{"formula": "Ba2Hf3S8", "sg": "C2/m", "case": "at 600 K", "xc": "r2SCAN+rVV10", "wavenumber below which vibrational modes carry 50% of the heat current [1/cm]": 30, "wavenumber below which vibrational modes carry 90% of the heat current [1/cm]": 95}
{"formula": "GaMg₇", "sg": "Fm3̄m", "xc": "PBEsol+D3", "N(E) within ~0.2 eV of EF [states/eV per atom]": 0.421}
{"formula": "ordered Cd₀.₂Zn₀.₈Se₀.₈Te₀.₂", "sg": "R3m", "xc": "DFT-PBEsol", "Hill-averaged shear modulus GH [GPa]": 22.85, "E_Hill [GPa]": 60.50, "elastic tensor component C11 [GPa]": 90.98, "elastic tensor component C12 [GPa]": 40.43, "elastic tensor component C13 [GPa]": 36.35, "elastic tensor component C33 [GPa]": 108.3}
{"formula": "GeP2Se6", "sg": "R3", "xc": "r2SCAN + spin-orbit coupling", "remark": "The undoped crystal's own electrons and holes change the coefficient by 10 μV/K or more up to 10¹⁸ per cm³ at 600 K and up to 10²⁰ at 900 K, and the second set's often at heavier doping and lower temperature too. Those values, of which some even have their sign reversed, hang on the gap, and on giving electrons and holes the same relaxation time. r2SCAN usually makes a gap too narrow. HSE06 gives these bands a gap of 1.01 eV", "Sa (undoped, 600 K) [μV/K]": -296, "Sa (undoped, 900 K) [μV/K]": -185, "intrinsic Seebeck coefficient along the c axis at 600 K [μV/K]": -469, "intrinsic Seebeck coefficient along the c axis at 900 K [μV/K]": -342}
{"formula": "Sc2HfGa6", "sg": "P6/mmm", "xc": "DFT-r2SCAN", "real part of the dielectric function at 633 nm": 4.5, "imaginary dielectric function ε2(633 nm)": 20}
{"formula": "CaSrNI", "sg": "P6₃mc", "case": "neutral I vacancy, 32-atom simulation cell", "xc": "MGGAC", "total spin moment per cell [μB]": 1, "max. atomic spin moment ms [μB]": 0.015}
{"formula": "MnGe₂F₆", "sg": "C2/c", "xc": "r2SCAN + spin-orbit coupling", "MAE density [MJ/m³]": 0.048, "MAE [meV per magnetic atom]": 0.040, "spin magnetisation [T]": 0.43}
{"formula": "Na2ZrCl6", "sg": "R-3", "case": "sheet, 1 layer", "xc": "r2SCAN+D3(BJ)-ATM", "cleaving energy [J/m²]": 0.15}
{"formula": "FeLa₂", "sg": "C2/m", "xc": "DFT-r2SCAN", "formation energy per atom [eV per atom]": 0.18}
{"formula": "Ti₂Pb₂K₂O₇", "sg": "P3̄", "xc": "r2SCAN shifted to the HSE06 gap + spin-orbit coupling", "photon energy hν at the 1 per micron onset of direct absorption [eV]": 4.15, "calculated blueshift of the absorption onset from the bandgap [eV]": 0.17, "photon energy hν at the 10 per micron onset of direct absorption [eV]": 4.52, "direct optical absorption coefficient α at λ = 589 nm [per μm]": 0.00, "maximum theoretical PV efficiency for a 0.5-micrometer-thick absorber (direct absorption only) [%]": 0.0}
{"formula": "Fe₃MoSi₂", "sg": "P4/mmm", "case": "ε_[001] = +1.6%, uniaxial", "xc": "DFT-HSE06", "lowest zone-centre optic mode frequency (negative when imaginary) [1/cm]": 145.7}
{"formula": "InCuCa₂", "sg": "Pmmn", "xc": "DFT-r2SCAN", "average volume per atom [A^3/atom]": 26.2}
{"formula": "K₂GeSi₆O₁₅", "sg": "Cc", "xc": "DFT-r2SCAN", "formation energy per atom [eV per atom]": -2.80}
{"formula": "AgIn3P2Te2", "sg": "P-4m2", "xc": "G0W0 from r2SCAN (with r2SCAN's spin-orbit coupling added)", "calculated direct bandgap Eg,dir (G0W0 with SOC) [eV]": 0.52, "calculated offset of the smallest direct gap above the band gap in G0W0 with SOC [eV]": 0.00}
{"formula": "CuFeP", "sg": "P4/nmm", "xc": "DFT-HSE06", "remark": "without LO-TO splitting", "maximum zone-center phonon frequency (no LO-TO splitting) [1/cm]": 443}
{"formula": "Nb₂La₂O₇", "sg": "C2/m", "xc": "DFT-PBEsol", "N(E) within ~0.4 eV of EF [states/eV per atom]": 0.524}
{"formula": "Co₇Sc₃B₂", "sg": "R3̄m", "xc": "DFT-r2SCAN", "mean Bader charge on scandium atoms [e]": 1.53, "mean Bader charge on cobalt atoms [e]": -0.51, "mean Bader charge on boron atoms [e]": -0.51}
{"formula": "SnWO₄(010)/ferroelectric orthorhombic HfO₂(210)", "xc": "r2SCAN+rVV10", "ideal work of separation [J/m²]": 0.769, "minimum interfacial distance [Å]": 2.01, "dipole potential step across the interface [eV]": 0.0541}
{"formula": "RhBa₂Sb", "sg": "Amm2", "xc": "r2SCAN+rVV10", "average interband contribution to Im(ε) in the 800–2500 nm range": 9.5}
{"formula": "In2TeSe", "sg": "P-6m2", "case": "at 300 K", "xc": "r2SCAN+rVV10", "wavenumber below which vibrational modes carry 50% of the heat current [1/cm]": 36, "wavenumber below which vibrational modes carry 90% of the heat current [1/cm]": 68}
{"formula": "AlFe₂Mn", "sg": "P4/mmm", "xc": "DFT-HSE06", "remark": "doubtful", "formation energy per atom [eV per atom]": -0.08}
{"formula": "Ni₂VSi₂", "sg": "I4/mmm", "xc": "HISS", "N(E) within ~0.2 eV of EF [states/eV per atom]": 0.329, "spin polarization near the Fermi level [%]": -3.26, "max. atomic spin moment ms [μB]": 1.892}
{"formula": "Pt₂Mo", "sg": "Immm", "xc": "HSEsol+SOC", "average volume per atom [A^3/atom]": 14.6, "measured": "volume 14.77 Å³/atom (diffraction)"}
{"formula": "ZrIn2Si", "sg": "I4/mmm", "xc": "DFT-PBEsol", "remark": "without LO-TO splitting", "maximum zone-center phonon frequency (no LO-TO splitting) [1/cm]": 240}